Computed values

Compound	Space group	Case	Method	Remark	Calculated band gap [eV]	expt.
C13H13NO3	P21, No. 4	-	HSE06	-	4.18	-
Y2CrVO8	F222, No. 22	-	HSE06	-	2.13	-
Lu2Si2O7	C2/m	at 1.5 GPa	HSE06	-	6.54	Lu2Si2O7 (C2/m) at ambient pressure: optical gap = 7.15 eV (10 K, exciton peak in synchrotron VUV luminescence excitation)
NaPb2IO6	Fm-3m, No. 225	-	HSE06	-	4.27	-
AlVO4	F-43m, No. 216	6 GPa	HSE12s	-	5.50	-
Pb3SeTe2	Immm, No. 71	(001) surface plane, 6.7 Å slab	WC	-	0.00	-
double perovskite Pr2MgIrO6	-	-	HSE06	4f levels left out	1.40	-
Si5C3	I-42m, No. 121	-	PBE0	-	1.59	-
NaCuHfS3	Cmcm, No. 63	-	HSE06	-	1.58	NaCuHfS3 (Pnma): band gap = 1.5 eV (powder, diffuse reflectance)
ZnInGaSe2S2	P1, No. 1	-	HSE06	-	2.54	-
ScCrO4	C2221	-	HSE06	-	1.79	-
CaIn2Se4	Fddd, No. 70	-	HSE06	-	2.46	-